DFT results

Compound & Symmetry & Case & Theory & Remark & Result & expt. \\
\hline
Al₅NbTaTi & P4/mmm & - & LDA & doubtful: it includes the strain energy of another functional's geometry & energy of formation -0.34 eV/atom & - \\
cubic AlSb & - & - & vdW-DF-C09 & - & volume 29.8 Å³/atom & volume = 28.86 Å³/atom (diffraction) \\
Pb₂Rb₂O₃ & R3̄m & - & a learned potential, harmonic, on a structure that the potential relaxed and DFT didn't & - & lowest optical phonon at Γ (negative if imaginary) by a learned potential -78 cm⁻¹; highest phonon at Γ without the LO shift by a learned potential 667 cm⁻¹; lowest phonon among the waves that double the cell (negative if imaginary) by a learned potential -80 cm⁻¹; most imaginary phonon (negative, or 0 if there is none) by a learned potential -80 cm⁻¹; top of the phonon spectrum by a learned potential 699 cm⁻¹ & - \\
hexagonal LiO & - & -3% biaxial strain in the (11-20) plane & PBEsol & - & strain normal to the (11-20) plane 1.369 % & - \\
FeK₂IO₆ & P3̄m1 & - & r²SCAN+U & - & density 3.60 g/cm³; energy above competing phases 112 meV/atom & - \\
AsSbSeTe₂ & R3m & ultrathin sheet, 2 layers & PBE+D3(BJ) & - & cleavage energy 0.47 J/m2 & - \\
K₂SO₄ & Cmcm & - & PBE & - & density 2.38 g/cm³; cohesive energy 4.33 eV/atom & K2SO4 (Pnma): density = 2.662 g/cm³ (specific gravity) \\
CsGaS2-mC16 & C2/c & - & r²SCAN+rVV10 & - & static permittivity 7.2 & - \\